Calculated properties

bismuth chromium selenide BiCrSe3 [P2_1/m] / r2SCAN+rVV10 / ⟨ωph⟩: 141 1/cm / ΘD from the first moment of the phonon DOS: 271 K / largest phonon band gap: 11 1/cm / zero-point energy: 26.2 meV atom⁻¹ / specific heat at constant volume at 298 K: 0.239 J/(g K)
magnesium zinc telluride MgZn4Te5 [P3m1] / r2SCAN shifted to the HSE06 gap + SOC / calculated energy difference ΔE (absorption onset minus band gap): 0.20 eV / E_onset (direct absorption, α = 10/μm): 3.28 eV / absorption coefficient at 589 nm from direct transitions: 0.43 per μm / ideal PCE at 0.5 μm absorber thickness (direct transitions only): 17.2 %
magnesium chromium nitride Mg3CrN4 [Pmn2_1], calculated at 300 K / DFT-r2SCAN / frequency ω at which the normalized cumulative κL reaches 50%: 91 1/cm / frequency ω at which the normalized cumulative κL reaches 90%: 215 1/cm
aluminum tantalum oxide AlTa2O6 [P4_2/mnm], gap: HSE06, wavelength: 589, thickness: 500 / r2SCAN with independent particles and HSE06's gap, at long wavelengths / n(0) (IPA): 2.409 / IPA birefringence Δn(0) in the static limit: 0.601
BiSbTe2S [R3m] / r2SCAN+rVV10 / bulk-to-shear modulus ratio: 1.62 / vl: 2.92 km/s / shear-wave speed cs: 1.70 km/s / average sound velocity: 1.88 km/s / Debye temperature: 179 K / κL,min: 0.36 W m-1 K-1
intermetallic Zr5Ta [Cm] / DFT-r2SCAN (remark: metallic, and in good metals electrons carry most of the heat) / bulk-to-shear modulus ratio: 3.02 / vl: 4.29 km/s / shear-wave speed cs: 2.06 km/s / average sound velocity: 2.31 km/s / Debye temperature: 245 K / κL,min: 0.59 W m-1 K-1
intermetallic W2Ta3Ni [P4/mmm] / DFT-HSE06 / wavenumber of the lowest-lying optical phonon at the Brillouin zone centre (negative if imaginary): 65.84 1/cm
RHO-type zeolite SiO2 [Im-3m] / DFT-r2SCAN (remark: with most of the surface rearranged) / mean specific surface energy of the Wulff polyhedron: 1.01 J m-2 / flatness of the crystal's equilibrium form: 1 / elongation ratio of the Wulff shape: 1 / energy of formation of a 5 nm nanocrystal: -2.809 eV per atom; vs measured: SiO2 (phase not stated): mean surface energy = 0.287 J/m²
cesium beryllium antimonide CsBe4Sb3 [P4/mmm] / revTPSS / D(E) averaged from about 0.2 eV below to about 0.2 eV above EF: 0.048 states/eV per atom
B1 RbH, Ba replacing Rb (Ba_Rb), reservoirs: phases into which the host would decompose / r2SCAN+rVV10 with HSE06 band edges (remark: further charges may be stable) / formation energy (charge +1, Fermi level at VBM): -2.15 eV
Ga2Se3 [I41md] / r2SCAN and r2SCAN+rVV10 / high-frequency dielectric constant ε∞: 5.59 / ionic contribution to the dielectric constant: 2.52 / optical index n: 2.36 / n_max − n_min: 0.075 / normal-incidence reflectivity from ε∞: 0.164 / electronic polarisability: 19.8 Å³ per formula unit; vs measured: Ga2Se3 (F-43m): refractive index = 2.7 (Wemple-DiDomenico fit to the index from reflectance below the gap); Ga2Se3 (phase not stated): electronic permittivity = 8.9
intermetallic La2Pd3AuSn4 [P-4m2] / DFT-r2SCAN / width of the energy range where the principal components of Re ε differ in sign: 0.00 eV / mean imaginary dielectric constant ε₂ due to interband transitions at wavelengths of 800 to 2500 nm: 24